Q: What does r²SCAN+rVV10 give for Cd2MgSe3 (space group No. 44)?
A: The K/G is 3.45, the longitudinal acoustic velocity is 3.87 km s⁻¹, the transverse speed of sound is 1.77 km s⁻¹, the average acoustic velocity is 1.99 km s⁻¹, the Debye characteristic temperature is 196 K and the minimum lattice thermal conductivity is 0.45 W m-1 K-1.

Task: estimate the r²SCAN result for CoMn2Cr (space group No. 225) (remark: metallic, and in good metals electrons carry most of the heat).
Answer: K/G 1.41, longitudinal acoustic velocity 5.51 km s⁻¹, transverse speed of sound 3.32 km s⁻¹, average acoustic velocity 3.68 km s⁻¹, Debye characteristic temperature 469 K and minimum lattice thermal conductivity 1.2 W m-1 K-1

Task: estimate the r²SCAN result for MoPt2Cu (space group P4/mmm) (remark: metallic, and in good metals electrons carry most of the heat).
Answer: K/G 2.13, longitudinal acoustic velocity 4.99 km s⁻¹, transverse speed of sound 2.68 km s⁻¹, average acoustic velocity 3.00 km s⁻¹, Debye characteristic temperature 368 K and minimum lattice thermal conductivity 0.98 W m-1 K-1

Task: estimate the r²SCAN result for RhMg3Ba (space group No. 221) (remark: metallic, and in good metals electrons carry most of the heat).
Answer: K/G 2.30, longitudinal acoustic velocity 4.21 km s⁻¹, transverse speed of sound 2.21 km s⁻¹, average acoustic velocity 2.47 km s⁻¹, Debye characteristic temperature 246 K and minimum lattice thermal conductivity 0.53 W m-1 K-1

Task: estimate the r²SCAN+rVV10 result for C5H10ErNO8 (space group No. 4).
Answer: K/G 2.60, longitudinal acoustic velocity 4.78 km s⁻¹, transverse speed of sound 2.41 km s⁻¹, average acoustic velocity 2.70 km s⁻¹, Debye characteristic temperature 390 K and minimum lattice thermal conductivity 1.3 W m-1 K-1

Task: estimate the r²SCAN result for AlMnCu2Se4 (space group No. 121) (remark: metallic, and in good metals electrons carry most of the heat).
Answer: K/G 3.51, longitudinal acoustic velocity 4.28 km s⁻¹, transverse speed of sound 1.94 km s⁻¹, average acoustic velocity 2.19 km s⁻¹, Debye characteristic temperature 233 K and minimum lattice thermal conductivity 0.58 W m-1 K-1

Task: estimate the r²SCAN result for HfPdAu4 (space group C2/m) (remark: metallic, and in good metals electrons carry most of the heat).
Answer: K/G 3.63, longitudinal acoustic velocity 3.68 km s⁻¹, transverse speed of sound 1.65 km s⁻¹, average acoustic velocity 1.86 km s⁻¹, Debye characteristic temperature 215 K and minimum lattice thermal conductivity 0.58 W m-1 K-1

Q: What does r²SCAN give for InCuBaF7 (space group No. 15)?
A: The K/G is 2.04, the longitudinal acoustic velocity is 4.10 km s⁻¹, the transverse speed of sound is 2.23 km s⁻¹, the average acoustic velocity is 2.49 km s⁻¹, the Debye characteristic temperature is 306 K and the minimum lattice thermal conductivity is 0.81 W m-1 K-1.

Q: What does r²SCAN+rVV10 give for La6P5S (space group No. 12) (remark: metallic, and in good metals electrons carry most of the heat)?
A: The K/G is 1.65, the longitudinal acoustic velocity is 5.29 km s⁻¹, the transverse speed of sound is 3.06 km s⁻¹, the average acoustic velocity is 3.40 km s⁻¹, the Debye characteristic temperature is 336 K and the minimum lattice thermal conductivity is 0.70 W m-1 K-1.

Task: estimate the r²SCAN result for LaY2Co2 (space group C2/c) (remark: metallic, and in good metals electrons carry most of the heat).
Answer: K/G 2.52, longitudinal acoustic velocity 3.21 km s⁻¹, transverse speed of sound 1.63 km s⁻¹, average acoustic velocity 1.83 km s⁻¹, Debye characteristic temperature 189 K and minimum lattice thermal conductivity 0.44 W m-1 K-1

Task: estimate the r²SCAN result for Li6Nd(BO3)3 (space group P21/c).
Answer: K/G 2.04, longitudinal acoustic velocity 6.56 km s⁻¹, transverse speed of sound 3.57 km s⁻¹, average acoustic velocity 3.99 km s⁻¹, Debye characteristic temperature 546 K and minimum lattice thermal conductivity 1.6 W m-1 K-1

Task: estimate the r²SCAN result for Ga4LaSr (space group No. 71) (remark: metallic, and in good metals electrons carry most of the heat).
Answer: K/G 1.27, longitudinal acoustic velocity 4.66 km s⁻¹, transverse speed of sound 2.88 km s⁻¹, average acoustic velocity 3.18 km s⁻¹, Debye characteristic temperature 325 K and minimum lattice thermal conductivity 0.68 W m-1 K-1

Task: estimate the r²SCAN result for In2Pt2PdZr3Mg (space group No. 38) (remark: metallic, and in good metals electrons carry most of the heat).
Answer: K/G 2.59, longitudinal acoustic velocity 4.57 km s⁻¹, transverse speed of sound 2.31 km s⁻¹, average acoustic velocity 2.59 km s⁻¹, Debye characteristic temperature 287 K and minimum lattice thermal conductivity 0.71 W m-1 K-1

Task: estimate the r²SCAN result for GaPt4Ni4 (space group No. 139) (remark: metallic, and in good metals electrons carry most of the heat).
Answer: K/G 2.51, longitudinal acoustic velocity 4.77 km s⁻¹, transverse speed of sound 2.43 km s⁻¹, average acoustic velocity 2.73 km s⁻¹, Debye characteristic temperature 345 K and minimum lattice thermal conductivity 0.97 W m-1 K-1

Q: What does r²SCAN give for CuAgSe2 (space group No. 12) (remark: metallic, and in good metals electrons carry most of the heat)?
A: The K/G is 3.59, the longitudinal acoustic velocity is 2.87 km s⁻¹, the transverse speed of sound is 1.29 km s⁻¹, the average acoustic velocity is 1.46 km s⁻¹, the Debye characteristic temperature is 158 K and the minimum lattice thermal conductivity is 0.40 W m-1 K-1.

Q: What does r²SCAN give for In2Pd4CaSr (space group No. 187) (remark: metallic, and in good metals electrons carry most of the heat)?
A: The K/G is 1.95, the longitudinal acoustic velocity is 3.56 km s⁻¹, the transverse speed of sound is 1.96 km s⁻¹, the average acoustic velocity is 2.19 km s⁻¹, the Debye characteristic temperature is 232 K and the minimum lattice thermal conductivity is 0.53 W m-1 K-1.

Q: What does r²SCAN+rVV10 give for SnBi4S7 (space group No. 164)?
A: The K/G is 1.67, the longitudinal acoustic velocity is 3.27 km s⁻¹, the transverse speed of sound is 1.89 km s⁻¹, the average acoustic velocity is 2.09 km s⁻¹, the Debye characteristic temperature is 211 K and the minimum lattice thermal conductivity is 0.45 W m-1 K-1.

Task: estimate the r²SCAN result for Sc2CoRu3 (space group R-3m) (remark: metallic, and in good metals electrons carry most of the heat).
Answer: K/G 3.40, longitudinal acoustic velocity 5.63 km s⁻¹, transverse speed of sound 2.59 km s⁻¹, average acoustic velocity 2.92 km s⁻¹, Debye characteristic temperature 348 K and minimum lattice thermal conductivity 0.97 W m-1 K-1

Task: estimate the r²SCAN result for CoFeMn2 (space group No. 216) (remark: metallic, and in good metals electrons carry most of the heat).
Answer: K/G 2.21, longitudinal acoustic velocity 5.14 km s⁻¹, transverse speed of sound 2.73 km s⁻¹, average acoustic velocity 3.05 km s⁻¹, Debye characteristic temperature 391 K and minimum lattice thermal conductivity 1.1 W m-1 K-1

Q: What does r²SCAN give for Ti6Bi7SrO24 (space group No. 1)?
A: The K/G is 1.59, the longitudinal acoustic velocity is 4.64 km s⁻¹, the transverse speed of sound is 2.71 km s⁻¹, the average acoustic velocity is 3.01 km s⁻¹, the Debye characteristic temperature is 382 K and the minimum lattice thermal conductivity is 1.0 W m-1 K-1.

Q: What does r²SCAN+rVV10 give for C10H6Cl6CoN2 (space group No. 117)?
A: The K/G is 2.11, the longitudinal acoustic velocity is 3.64 km s⁻¹, the transverse speed of sound is 1.96 km s⁻¹, the average acoustic velocity is 2.19 km s⁻¹, the Debye characteristic temperature is 275 K and the minimum lattice thermal conductivity is 0.75 W m-1 K-1.

Task: estimate the r²SCAN result for SiO2 (space group No. 12).
Answer: K/G 1.99, longitudinal acoustic velocity 6.17 km s⁻¹, transverse speed of sound 3.38 km s⁻¹, average acoustic velocity 3.77 km s⁻¹, Debye characteristic temperature 415 K and minimum lattice thermal conductivity 0.98 W m-1 K-1
Measurements on SiO2 (C2/c) find a mean speed of sound of 5.042 km/s (measured elastic constants). Measurements on SiO2 (amorphous) find a longitudinal speed of sound of 5.95 km/s. Measurements on SiO2 (amorphous, fused quartz) find a transverse speed of sound of 3.751 km/s. Measurements on SiO2 (α-quartz, P3121) find a Debye temperature of 558 K (low-temperature limit).

Task: estimate the r²SCAN+rVV10 result for Zn2Ba3P4 (space group No. 12).
Answer: K/G 1.60, longitudinal acoustic velocity 4.45 km s⁻¹, transverse speed of sound 2.60 km s⁻¹, average acoustic velocity 2.88 km s⁻¹, Debye characteristic temperature 291 K and minimum lattice thermal conductivity 0.62 W m-1 K-1

Q: What does r²SCAN give for AlGa3La2 (space group No. 69) (remark: metallic, and in good metals electrons carry most of the heat)?
A: The K/G is 1.27, the longitudinal acoustic velocity is 4.99 km s⁻¹, the transverse speed of sound is 3.09 km s⁻¹, the average acoustic velocity is 3.41 km s⁻¹, the Debye characteristic temperature is 350 K and the minimum lattice thermal conductivity is 0.74 W m-1 K-1.

Task: estimate the r²SCAN result for HfBa3F10 (space group No. 63).
Answer: K/G 2.41, longitudinal acoustic velocity 4.16 km s⁻¹, transverse speed of sound 2.15 km s⁻¹, average acoustic velocity 2.41 km s⁻¹, Debye characteristic temperature 285 K and minimum lattice thermal conductivity 0.75 W m-1 K-1

Task: estimate the r²SCAN result for Al2Rb3H9 (space group No. 194).
Answer: K/G 1.62, longitudinal acoustic velocity 3.61 km s⁻¹, transverse speed of sound 2.10 km s⁻¹, average acoustic velocity 2.33 km s⁻¹, Debye characteristic temperature 276 K and minimum lattice thermal conductivity 0.69 W m-1 K-1

Task: estimate the r²SCAN+U result for FeZnBaF7 (space group No. 14).
Answer: K/G 2.20, longitudinal acoustic velocity 4.61 km s⁻¹, transverse speed of sound 2.45 km s⁻¹, average acoustic velocity 2.74 km s⁻¹, Debye characteristic temperature 345 K and minimum lattice thermal conductivity 0.95 W m-1 K-1

Task: estimate the r²SCAN result for Al3Mo4Sc2C3 (space group No. 63) (remark: metallic, and in good metals electrons carry most of the heat).
Answer: K/G 1.67, longitudinal acoustic velocity 7.25 km s⁻¹, transverse speed of sound 4.18 km s⁻¹, average acoustic velocity 4.64 km s⁻¹, Debye characteristic temperature 571 K and minimum lattice thermal conductivity 1.5 W m-1 K-1

Task: estimate the r²SCAN result for Ti3O3N2 (space group No. 63).
Answer: K/G 2.16, longitudinal acoustic velocity 8.96 km s⁻¹, transverse speed of sound 4.80 km s⁻¹, average acoustic velocity 5.36 km s⁻¹, Debye characteristic temperature 708 K and minimum lattice thermal conductivity 2.0 W m-1 K-1

Task: estimate the r²SCAN result for LuAsO4 (space group No. 141).
Answer: K/G 2.23, longitudinal acoustic velocity 5.92 km s⁻¹, transverse speed of sound 3.13 km s⁻¹, average acoustic velocity 3.50 km s⁻¹, Debye characteristic temperature 448 K and minimum lattice thermal conductivity 1.3 W m-1 K-1

Task: estimate the r²SCAN result for ZnNi2Ta (space group No. 123) (remark: metallic, and in good metals electrons carry most of the heat).
Answer: K/G 2.58, longitudinal acoustic velocity 4.99 km s⁻¹, transverse speed of sound 2.52 km s⁻¹, average acoustic velocity 2.83 km s⁻¹, Debye characteristic temperature 360 K and minimum lattice thermal conductivity 1.0 W m-1 K-1

Task: estimate the r²SCAN result for Pt4Pd4W (space group No. 139) (remark: metallic, and in good metals electrons carry most of the heat).
Answer: K/G 3.00, longitudinal acoustic velocity 4.49 km s⁻¹, transverse speed of sound 2.16 km s⁻¹, average acoustic velocity 2.43 km s⁻¹, Debye characteristic temperature 292 K and minimum lattice thermal conductivity 0.80 W m-1 K-1